Simulation summary

In the lab, RbInMo2O8 (P-3m1) shows a volume of 18.62 Å³/atom (diffraction).
Q: What does r²SCAN give for RbInMo₂O₈ [P3̄m1, No. 164]?
A: The average volume per atom is 18.8 Å3/atom.

Task: estimate the SOGGA11 result for LaNi₂AsN [Cmcm, No. 63] (remark: doubtful: the cell isn't fully relaxed).
Answer: average volume per atom 15.0 Å3/atom

Task: estimate the r²SCAN result for HfCuSi [Pnma, No. 62].
Answer: average volume per atom 15.0 Å3/atom

Task: estimate the r²SCAN+rVV10 result for MgV₂S₄ [Pnnm, No. 58].
Answer: average volume per atom 16.8 Å3/atom